The first ionisation energy is 6.25 eV for ytterbium, 5.58 eV for lanthanum, 7.46 eV for rhodium and 5.94 eV for dysprosium.